HSE06 run on AlInTeO6 (R3, rhombohedral) finished: volume = 11.8 Å³/atom
r2SCAN+rVV10 run on Au3AsSe3 (R3c, rhombohedral) finished: lowest optical vibration at Γ = 28 cm⁻¹, highest vibration at Γ, with the longitudinal shift = 248 cm⁻¹
HSE06 run on CaMg4CdP4 (P-3m1) finished: calculated least direct gap = 2.41 eV
r2SCAN run on CuSrBaO3 (Imm2, orthorhombic) finished: largest atomic moment = 0.43 μB, magnetisation = 0.00 T
r2SCAN+rVV10 run on Al2Si2O9H4 (P1, triclinic) finished: net moment = 0.00 μB/atom
PBEsol run on cubic Li2S finished: bulk modulus = 43 GPa; vs experimental value: bulk modulus = 41 GPa
rev-vdW-DF2 run on 2H-MoTe2 (P6_3/mmc, hexagonal) finished: density = 7.66 g/cm³, energy above competing phases = -77 meV/atom; vs experimental value: density = 7.7 g/cm³
r2SCAN+rVV10 run on cryolite-type ScNa3Cl6 finished: net moment = 0.00 μB/atom
r2SCAN run on TiSi2S4Cl3 (Pmma, orthorhombic) finished: density = 1.64 g/cm³, energy above competing phases = 25 meV/atom, cohesive energy = 4.19 eV/atom
r2SCAN+rVV10 run on Re2C (P6_3/mmc, hexagonal) finished: net moment = 0.00 μB/atom
r2SCAN+rVV10, averaged at 300 K run on SnGeO3 (R-3, rhombohedral) finished: mean hole mass = 0.52 mₑ
r2SCAN run on body-centered tetragonal Ga, spin-unpolarized finished: density = 6.49 g/cm³, cohesive energy = 2.70 eV/atom, states at Fermi level = 0.34 per eV per atom; vs experimental value: Ga (Cmce): density = 5.904 g/cm³ (near STP), cohesive energy = 272 kJ/mol (enthalpy of atomisation)
PBEsol run on NaAu2Sb (Fm-3m) finished: density = 11.32 g/cm³, mean distance to the nearest neighbour = 2.950 Å, lattice constant a = 6.812 Å, mean distance from the Au site to its 8 nearest neighbours = 2.950 Å
PBEsol run on TiGa3 (P4/mmm) finished: density of states within about 0.2 eV of the Fermi level = 0.653 states/eV per atom, mean Fermi velocity = 4.583 10⁵ m/s, Drude plasma energy (mean over directions) = 5.299 eV, Drude plasma energy (in the basal plane) = 5.445 eV, Drude plasma energy (along c) = 4.993 eV, resistivity times mean free path, ρλ (mean over directions) = 10.03 10⁻¹⁶ Ω m²
r2SCAN run on Ir2MnHf3 (Cmmm, orthorhombic) finished: net moment = 0.00 μB/atom
vdW-DF-cx run on Cu (Fm-3m), -1.6% biaxial strain in the (001) plane finished: resistivity times mean free path, ρλ (in the basal plane) = 6.539 10⁻¹⁶ Ω m², resistivity times mean free path, ρλ (along c) = 6.405 10⁻¹⁶ Ω m², energy relative to the unstrained cell = 2.141 meV/atom, mean in-plane stress, positive in tension = -2.370 GPa
r2SCAN+U run on Cs2RbCrO4 (Pmmn) finished: volume = 22.5 Å³/atom
PBEsol run on L12 AlZr3, under 6 GPa pressure finished: lattice constant a = 4.256 Å, density = 6.476 g/cm³, mean distance to the nearest neighbour = 3.010 Å, shortest distance from Zr to its first shell of neighbours = 3.010 Å, longest distance from Zr to its first shell of neighbours = 3.010 Å, change in volume = -4.978 %; vs experimental value: AlZr3 (L1_2, Pm-3m) at ambient pressure: a = 4.373 Å; AlZr3 (Pm-3m) at ambient pressure: density = 5.971 g/cm³ (X-ray density)
r2SCAN+rVV10 run on hexagonal YAlO3 (P63/mmc), (20-21) surface (remark: may be polar) finished: surface energy = 1.31 J/m2
HSE06@PBE run on ordered Ba0.5Sr0.5Te (P4/mmm, tetragonal) finished: calculated band gap = 2.22 eV
r2SCAN run on ordered Ge0.75Si0.25 (P-4m2, tetragonal), under biaxial strain of +3% in the (001) plane finished: strain normal to the (001) plane = -2.164 %
PBE run on ZnTe (F-43m, cubic), uniaxially strained by +1% along [111] finished: volume = 29.4 Å³/atom; vs experimental value: unstrained ZnTe (F-43m): volume = 28.22 Å³/atom (diffraction)
r2SCAN run on BiAuNa2 (P6_3/mmc, hexagonal) finished: net moment = 0.00 μB/atom
PBEsol+D3 run on ZnGeBr6 (R3, rhombohedral), 2D form, 3 ML finished: cleavage energy = 0.28 J/m2